First-principles data

crystal & space group & system & observed & functional & remark & static dielectric constant \\
\hline
tetragonal TlSe & I4/mcm & - & - & r2SCAN and r2SCAN+rVV10 & - & 34.3 \\
BaMgCo2F8 & P-1 & - & - & r2SCAN+U and HSE06 & - & 7.0 \\
CdI2-type CoBr$_{2}$ & - & - & - & revPBE & it relaxed far from the starting structure & 6.5 \\
CaGa$_{4}$O$_{7}$ & C2/c & - & - & r²SCAN & - & 10.0 \\
Na$_{3}$ReO$_{5}$ & P3$_{1}$21 & - & - & r²SCAN & - & 10.2 \\
TaSeO$_{5}$ & P1 & - & - & r²SCAN & - & 14.4 \\
Ge(SeO$_{3}$)$_{2}$ & P2$_{1}$/c & - & - & r²SCAN & - & 7.4 \\
SrPtTeO$_{6}$ & P312 & -4.5% biaxial strain in the (0001) plane, other dimensions held & - & r2SCAN+D3(BJ) & - & 7.9 \\
Na$_{2}$TeCl$_{4}$I$_{2}$ & I4/m & - & - & PBEsol & doubtful & 27.0 \\
Sc$_{3}$BiAs$_{4}$O$_{16}$ & P2 & - & - & PBEsol & - & 24.0 \\
LaAg2O4 & C2/c & - & - & r2SCAN and HSE06 & - & 15.1 \\
half-Heusler NbIrGe & - & - & - & PBEsol & doubtful & 29.9 \\
Hg$_{2}$PCl$_{2}$ & C2/m & - & - & r2SCAN and r2SCAN+rVV10 & - & 22.8 \\
Al$_{2}$SiTe & I$\bar{4}$2d & - & - & PBEsol & doubtful & 13.6 \\
KBaMnO$_{4}$ & Pnma & - & - & r2SCAN+U and HSE06 & - & 12.6 \\
SrInP & P3m1 & - & - & PBEsol & doubtful & 17.5 \\
AuBrF$_{6}$ & P2$_{1}$ & - & - & r2SCAN and r2SCAN+rVV10 & - & 4.6 \\
AgBO$_{2}$ & C2/m & - & - & r²SCAN & - & 6.8 \\
scheelite-type LuVO$_{4}$ & I4$_{1}$/a & -1% biaxial strain in the (110) plane & - & PBEsol & - & 16.9 \\
fergusonite LuNbO4 & C2/c & - & static permittivity 17.4 (ceramic, microwave frequency (GHz)) & r²SCAN & - & 20.0 \\
CaAgSb & Pnma & - & - & r²SCAN & - & 20.3 \\
Sr2CoMoO6 & C2/m & - & - & r2SCAN+U and HSE06 & - & 23.7 \\
Ruddlesden-Popper Sr$_{2}$TiO$_{4}$ & - & +3% shear strain between [100] and [001] & unstrained Sr2TiO4 (Ruddlesden-Popper n=1, I4/mmm): static permittivity 37.4 (ceramic, 300 K, dielectric measurement) & PBEsol & - & 63.4 \\
Sr2Zn2O2TeS & P3m1 & - & - & r²SCAN & - & 11.0 \\